Simulation summary

Calculations on the neutral tellurium self-interstitial in orthorhombic Cd6SSe2Te3 (space group Pmm2, orthorhombic) (24-atom supercell) with GW (G0W0@r2SCAN) yield a calculated largest energy gap near the Fermi level of 1.349 eV and a calculated E_LUMO − E_HOMO of 1.349 eV.
Calculations on monoclinic NaClF6 (space group C2/m, monoclinic) with DFT (r2SCAN) yield a nearest-neighbour Cl–F distance of 1.79 Å and a nearest-neighbour Na–F distance of 2.30 Å.
Calculations on n-type conduction in cubic LaAu3Sc4O12 (space group Im-3, cubic) with r2SCAN with spin–orbit coupling yield a S (600 K, doping 1e+18 cm⁻³) of -735 μV K⁻¹, a S (600 K, doping 1e+19 cm⁻³) of -537 μV K⁻¹, a S (600 K, doping 1e+20 cm⁻³) of -340 μV K⁻¹ and a S (600 K, doping 1e+21 cm⁻³) of -159 μV K⁻¹.
Calculations on orthorhombic TeSeO4 (space group Ima2, orthorhombic) with HSEsol yield an E_form of -0.9 eV atom⁻¹.
With r2SCAN shifted to the HSE06 gap, we obtain for Y2W2O9 (space group P21/c) a lowest photon energy with direct absorption coefficient α_dir ≥ 1 μm⁻¹ of 4.72 eV, a calculated absorption onset energy minus bandgap of 0.03 eV, a lowest photon energy with direct absorption coefficient α_dir ≥ 10 μm⁻¹ of 4.78 eV, a direct absorption coefficient at 589 nm of 0.00 per μm and an ideal solar cell efficiency for a 0.5 μm thick absorber with direct absorption only of 0.0 %.
With r2SCAN+SOC, we obtain for trigonal Ba2Ag3In6 (space group P31m, trigonal) a density of states N(E) averaged over approximately E_F ± 0.4 eV of 0.471 states/eV per atom.
With PET-MAD-S 1.6 (machine-learned potential), we obtain for c-BN (+1.2% axial strain in the [001] direction) an average volume per atom of 6 Å³ per atom. In the lab, unstrained BN (F-43m) shows a volume of 5.91 Å³/atom (diffraction).
With r2SCAN with HSE06 band edges, we obtain for interstitial W in Si2(CN2)N2 (space group Aea2) (remark: further charges may be stable) a zero-phonon line for electron capture in charge state +1 of 3.85 eV, a relaxation energy for electron capture in charge state +1 of 1.37 eV, an average phonon energy for electron capture in charge state +1 of 59 meV, a lower-bound Huang-Rhys factor for capture of an electron by the defect with charge +1 of 23.5, a classical electron capture barrier for charge state +1 of 1.12 eV and a luminescence band maximum for radiative capture of an electron by the defect with charge +1 of 2.48 eV.